HSE06 gives tetragonal Al4 N5 Sc1 [I-4m2, No. 119] (-0.75% axial strain in the [100] direction) a theoretical min. direct gap of 3.796 eV. When Al0.8Sc0.2N (alloy, P63mc) is measured, the band gap is 5.0 eV (film, absorption edge from spectroscopic ellipsometry).